Computed values

compound; symmetry; case; theory; result; measured
cubic TiS2; Fd-3m; -0.75% biaxial strain in the (110) plane; GFN1-xTB (tight binding); volume 18.6 Å³ per atom; unstrained TiS2 (C2/m): volume = 39.12 Å³/atom (diffraction)
Ga7Se10; R32, rhombohedral; -; r²SCAN+rVV10 shifted to the HSE06 gap; "refractive index at long wavelengths 2.59; electronic permittivity 6.69; refractive index at 589 nm 2.78; birefringence at long wavelengths 0.020; birefringence at 589 nm 0.042; onset of direct absorption at 1 per μm 2.67 eV"; -
Cr3(PO4)2; P21/c, monoclinic; -; r²SCAN+U; "hole mass (normal to the ab plane) 10 m_e; hole mass (along a) 28 m_e"; -
IrCu2; Immm, orthorhombic; -; r²SCAN-L; calculated band gap 0.00 eV; -
CaCuScSe3; P21/m, monoclinic; -; HSE06 + SOC; "undoped Seebeck coefficient (best conducting, 600 K) 40 μV/K; undoped Seebeck coefficient (best conducting, 900 K) 6 μV/K; undoped Seebeck coefficient (second, 600 K) -949 μV/K; undoped Seebeck coefficient (second, 900 K) -691 μV/K; undoped Seebeck coefficient (third, 600 K) 836 μV/K; undoped Seebeck coefficient (third, 900 K) 694 μV/K"; -
NaSbSe2; R-3m, rhombohedral; -1.5% (11-20) biaxial strain; HSE06; calculated band gap 1.04 eV; unstrained NaSbSe2 (Fm-3m): band gap = 1.3 eV (298 K, approximate)
CdZn7S8; F-43m; -; a fit to the RPA's screening (on r²SCAN's bands); inverse range of the screening 1.27 Å⁻¹; -
TeF4; P212121, orthorhombic; mobile holes (h⁺); r²SCAN + SOC; "Seebeck coefficient at 900 K (doping 1e+18 per cm³) 786 μV/K; Seebeck coefficient at 900 K (doping 1e+19 per cm³) 588 μV/K; Seebeck coefficient at 900 K (doping 1e+20 per cm³) 390 μV/K; Seebeck coefficient at 900 K (doping 1e+21 per cm³) 195 μV/K"; -
BiInTe; Pnma; at 300 K; r²SCAN+rVV10; "median free path (heat carriers) 50 nm; median speed (heat carriers) 1.2 km/s; median lifetime (heat carriers) 38 ps"; -
Cu2BeSnSe4; I-4, tetragonal; substitutional nitrogen on the selenium site (N_Se), in the growth environment that most promotes this defect; r²SCAN with HSE06 band edges; "formation energy with Fermi level at valence band top (charge 0) 2.82 eV; formation energy with Fermi level at valence band top (charge -1) 2.88 eV"; -
CaAu2Ga6; P4/mmm; -; r2SCAN; "wavelength (dip in reflectance) 410 nm; reflectance (dip in reflectance) 78 %"; -
Zr6GaSn; Pm-3, cubic; -; r2SCAN; "interband ε2 (3 eV) 12; interband ε2 (5 eV) 8.2"; -